{"formula": "AuCu₂Rh", "sg": "P4/mmm", "xc": "DFT-r2SCAN", "avg. Im ε_inter for λ from 800 to 2500 nm": 56}
{"formula": "Sn₂Cs₃I₂Cl₅", "sg": "I4/mmm", "xc": "r²SCAN+rVV10", "atomic volume [Å3/atom]": 38}
{"formula": "C₁₆H₁₄N₂S₃", "sg": "P-1", "xc": "DFT-HSE06", "theoretical energy band gap [eV]": 4.3}
{"formula": "SnLa₂O", "sg": "P4/nmm", "xc": "r²SCAN+D3(BJ)", "formation energy from the elements [eV/atom]": -2.1}
{"formula": "CaGeO3", "sg": "C2/c", "experiment": "CaGeO3 (perovskite, Pnma): density = 5.17 g/cm³", "xc": "DFT-r2SCAN", "energy above hull (E_hull) [meV/atom]": 39, "cohesive energy [eV/atom]": 5.39, "density ρ [g cm⁻³]": 3.77}
{"formula": "Ga₂AuPd₈", "sg": "Immm", "xc": "DFT-r2SCAN", "ρλ product along the least favorable axis [×10⁻¹⁶ Ω m²]": 18.7}
{"formula": "Sn₆AuPd₃", "sg": "R-3m", "xc": "DFT-HSE06", "theoretical energy band gap [eV]": 0.0}
{"formula": "ordered Mg₀.₂₅Cd₀.₂₅Zn₀.₅S", "sg": "P-42m", "xc": "DFT-PBEsol", "minimum optical phonon frequency ω_min at the Γ point (imaginary modes negative) [cm^-1]": 67.84}
{"formula": "Pt₄Pd₂Mg₂P", "sg": "I4/mmm", "xc": "DFT-r2SCAN", "reflectance at a wavelength of 450 nm [%]": 52, "reflectance at a wavelength of 550 nm [%]": 55, "reflectance at a wavelength of 633 nm [%]": 59, "reflectance at a wavelength of 650 nm [%]": 58}
{"formula": "magnesiochromite (magnesium chromite)", "experiment": "MgCr2O4 (Fd-3m): band gap = 3.47 eV (nanostructure, UV-vis absorbance)", "xc": "B3LYP", "theoretical energy band gap [eV]": 4.9}
{"formula": "Pt₂TaSeS₄Te", "sg": "Cm", "xc": "HSE06+D3(BJ)", "theoretical energy band gap [eV]": 0.0}
{"formula": "C₁₂H₃₆GaI₃O₆S₆", "sg": "R-3", "xc": "r²SCAN+rVV10", "EFG Vzz (Ga) [×10²¹ V/m²]": 0.52, "quadrupole asymmetry parameter for gallium": 0.00, "Ga quadrupolar coupling constant CQ (absolute value) [MHz]": 2.16, "highest ν_NQR(Ga) [MHz]": 1.08, "EFG Vzz (O) [×10²¹ V/m²]": 17.1, "quadrupole asymmetry parameter for oxygen": 0.26}
{"formula": "TiEu₃O₆", "sg": "Cmc2₁", "xc": "DFT-r2SCAN", "electronic DOS at the Fermi energy [per eV per atom]": 1.02}
{"formula": "Fd-3m YNi₂(110)/Pm-3m Sr₃BiN(110) interface", "xc": "r²SCAN+rVV10", "shortest distance across the interface [Å]": 2.26, "interface dipole potential step ΔV [eV]": 2.73}
{"formula": "BaLiCsF₄", "sg": "Cmcm", "xc": "r²SCAN + spin-orbit coupling", "r2SCAN+SOC band gap [eV]": 6.82}
{"formula": "Al₃NaCs₂F₁₂", "sg": "R-3m", "xc": "DFT-r2SCAN", "electron Fröhlich coupling constant": 5.40, "Eb (electron polaron) [meV]": 204, "polaron-renormalized electron effective mass [m_e]": 2.4, "mean energy of the longitudinal polar phonons [meV]": 35}
{"formula": "W₃₅C₃₇", "sg": "P-6m2", "xc": "DFT-r2SCAN", "modulus of elasticity in shear [GPa]": 282, "Young's modulus [GPa]": 686}
{"formula": "AlBa₃N₃", "sg": "P6₃/m", "xc": "DFT-r2SCAN", "magnetic moment per atom [μ_B/atom]": 0.0}
{"formula": "amorphous Al₂₅Hf₁₂.₅O₆₂.₅ (at.%)", "case": "As_Al, mean across sites", "xc": "DFT-HSE06", "remark": "this method missed its lab check; a learned potential made the glass", "vertical defect level above Ev, charge state 0 to +1 [eV]": 0.12, "vertical defect level below Ec, charge state 0 to +1 [eV]": 5.56, "vertical defect level above Ev, charge state -1 to 0 [eV]": 2.10, "vertical defect level below Ec, charge state -1 to 0 [eV]": 3.63}
{"formula": "ruthenium diselenide", "sg": "Pa-3", "xc": "DFT-r2SCAN", "me* (DOS) [m_e]": 0.33, "300 K effective density of conduction-band states NC [per cm³]": 4.7e+18, "energy distance from the lowest conduction band to the next [eV]": 1.44, "mh* [m_e]": 1.9, "density of states effective mass of holes [m_e]": 5.6, "valence-band effective DOS at 300 K [per cm³]": 3.4e+20}
{"formula": "ordered In₀.₈₇₅Ga₀.₁₂₅P", "sg": "F-43m", "case": "Pᵢ, optimal growth conditions for forming the defect", "xc": "r²SCAN+rVV10 with HSE06 band edges", "charge-state +1 formation energy (EF at the VB maximum) [eV]": 1.66, "charge-state 0 formation energy (EF at the VB maximum) [eV]": 2.40, "charge-state -1 formation energy (EF at the VB maximum) [eV]": 3.69}
{"formula": "HgRuTh", "sg": "Cmcm", "xc": "DFT-r2SCAN", "ε1 at 633 nm": -0.70, "ε″(633 nm)": 20}
{"formula": "Al₅Co₄Ru", "sg": "P4/mmm", "xc": "MACE-MPA-0 (machine-learned potential)", "remark": "without LO-TO splitting", "highest phonon wavenumber at q = 0 (without LO–TO splitting) [cm^-1]": 368}
{"formula": "ScHf", "sg": "P-6m2", "xc": "r²SCAN with the coupling to phonons", "Sommerfeld constant γ from r2SCAN [mJ/(mol K²)]": 11.24}
{"formula": "rock-salt AmSe", "xc": "r²SCAN+rVV10", "atomic volume [Å3/atom]": 27}
{"formula": "K₂FrF₃", "sg": "P-3m1", "case": "under uniaxial strain of -1.2% in the [0001] direction", "xc": "DFT-HSE06", "theoretical energy band gap [eV]": 7.1}
{"formula": "lead hexafluorozirconate", "sg": "Cmme", "xc": "WC", "remark": "doubtful", "electron effective mass [m_e]": 1.91}
{"formula": "FeIr2Ge", "sg": "Fm-3m", "xc": "DFT-r2SCAN", "magnetic moment per atom [μ_B/atom]": 1.1}
{"formula": "ordered Sr₀.₅Ca₀.₅Te₀.₅Se₀.₅", "sg": "Pmmn", "xc": "r²SCAN+rVV10", "density ρ [g cm⁻³]": 4.46, "E_hull (compound itself excluded from the hull) [meV/atom]": 41, "cohesive energy [eV/atom]": 4.49}
{"formula": "TiPoO4", "sg": "P21", "xc": "r²SCANh", "electronic contribution to the dielectric constant": 6.21, "lowest zone-centre optical mode frequency [cm^-1]": 91, "highest zone-centre vibrational frequency including the LO shift [cm^-1]": 871}
{"formula": "NbRuCu", "sg": "I4mm", "xc": "DFT-r2SCAN", "e-ph resistivity at 300 K (I ∥ ab) [micro-ohm cm]": 66.57, "300 K lattice-scattering resistivity along c [micro-ohm cm]": 52.18, "electron-phonon coupling constant λ": 1.290, "electronic MFP λe (T = 300 K) [nm]": 17.56}
{"formula": "2D heterostructure CdI₂/Cu₂WS₄", "xc": "r²SCAN+rVV10", "Eb [meV Å⁻²]": 10.3, "interlayer spacing [Å]": 3.51, "potential step due to the interface dipole [eV]": -0.0520}